Simulation summary

When Ce1 K1 O5 Rb1 Ta1 (P4/nmm) is calculated with r2SCAN meta-GGA, the density is 5.63 g/cc and the cohesion energy is 6.00 eV per atom.
We ran r2SCAN meta-GGA on Mn3IrSi (P213) and found that its density is 9.20 g/cc, its energy relative to competing phases is -22 meV atom⁻¹, its cohesion energy is 4.78 eV per atom and its Fermi-level density of states is 0.43 per eV per atom.
In experiments on Cd1 Se2 Zn1 (alloy, F-43m), the band gap is 2.1 eV (experimental value quoted from Adachi's 2009 compilation). When Cd1 Se2 Zn1 (P-4m2) is calculated with HSE06@PBE, the calculated minimum vertical band gap is 1.721 eV.
We ran HSE06 hybrid DFT on Lu9 N1 O15 Sr3 (Pm) and found that its net magnetic moment μ is 0.00 μB/atom.
When unstrained Sr2TiO4 (I4/mmm) is measured, the band gap is 3.52 eV (powder, 295 K, diffuse reflectance). We ran r2SCAN meta-GGA on Ruddlesden-Popper Sr2TiO4 (I4/mmm) (-3% biaxial strain in the (001) plane) and found that its calculated E_gap is 2.64 eV.
We ran rev-vdW-DF2 on a sheet of SnSb2Te4 (R-3m) (2 layers) (remark: doubtful) and found that its cleavage energy E_cl is 0.38 J/m2.
We ran r2SCAN+U on Co1 Cu1 F3 (R-3c) and found that its largest altermagnetic band splitting is 0.02 eV and its energy gain of the most stable altermagnetic configuration over the lowest non-altermagnetic one is 6.6 meV per magnetic atom.
In experiments on GaP (sphalerite, F-43m), the formation enthalpy is -24.4 kcal/mol (298 K, dissociation pressure). We ran r2SCAN meta-GGA on hexagonal gallium phosphide (remark: doubtful: it includes the strain energy of another functional's geometry) and found that its formation enthalpy is -0.50 eV per atom.
In the lab, CdO (Fm-3m) shows a formation enthalpy of -254.6 kJ/mol, or -1.319 eV/atom (cubic, 293 K). When rock-salt cadmium oxide is calculated with r2SCAN meta-GGA, the formation enthalpy is -1.26 eV per atom.
In the lab, CdS (P63mc) shows a hole mass of 0.81 m_e (300 K). When zinc-blende CdS (F-43m) is calculated with GGA-PBEsol, the harmonic average of the effective mass of holes over crystal directions is 0.270 m_0.
We ran r2SCAN meta-GGA on PdCu2Au2 (I4/mmm) and found that its density is 14.28 g/cc, its cohesion energy is 3.84 eV per atom and its Fermi-level density of states is 0.27 per eV per atom.
When I1 Sb2 Se1 (P-3m1) is calculated with r2SCAN+rVV10, the net magnetic moment μ is 0.00 μB/atom.
In experiments on Ca (Fm-3m), the band gap is 0 eV (a metal, no gap). We ran GGA-PBEsol on Ca (Im-3m) and found that its calculated E_gap is 0.00 eV.
When LiI (Fm-3m) is calculated with GGA-PBE, the harmonic average of the effective mass of holes over crystal directions is 0.775 m_0.
We ran PET-OMat-S (machine-learned potential) on C1 W1 Zr1 (P3m1) and found that its lowest Γ-point phonon frequency excluding acoustic modes (imaginary reported as negative) is 141.5 cm-1.
We ran WC on Co1 P1 W1 (Pnma) (+2.4% shear strain between [010] and [001]) and found that its DOS within ~0.4 eV of E_F is 0.627 states/eV per atom, its elastic strain energy is 2.650 meV atom⁻¹ and its τ is 2.919 GPa.